Calculated properties

Compound & Space group & System & Theory & Result & expt. \\
\hline
Ir$_{18}$Ti$_{17}$Si & #123 & - & r²SCAN & density 13.48 g/cm³; energy relative to competing phases 8 meV/atom; cohesive energy (E$_{coh}$) 6.86 eV per atom; DOS(E$_{F}$) 0.58 per eV per atom & - \\
KZn2BO3Cl2 & R32 & potassium vacancy (V_{K}), optimal growth conditions for forming the defect & r2SCAN with HSE06 band edges & formation energy (charge +1, Fermi level at VBM) 1.88 eV; formation energy (charge 0, Fermi level at VBM) 2.00 eV; formation energy (charge -1, Fermi level at VBM) 3.20 eV & - \\
Pd$_{2}$As & #36 & - & r²SCAN & maximum ρλ over the transport axes 26.7 ×10⁻¹⁶ Ω m² & - \\
InTlS$_{2}$ & #166 & - & r²SCAN & electronic contribution to the dielectric constant 8.76; lattice contribution to the static dielectric constant 31.5; index of refraction 2.96; optical anisotropy Δn 0.378; below-gap reflectance 0.245; electronic contribution to the polarizability 16.7 Å³ per formula unit & InTlS2 (C2/c): electronic permittivity 6.55 (in the basal plane, 300 K, Wemple-DiDomenico fit to the visible and near-infrared index), refractive index 2.58 (at 1100 nm, in the basal plane, 300 K, reflection and transmission) \\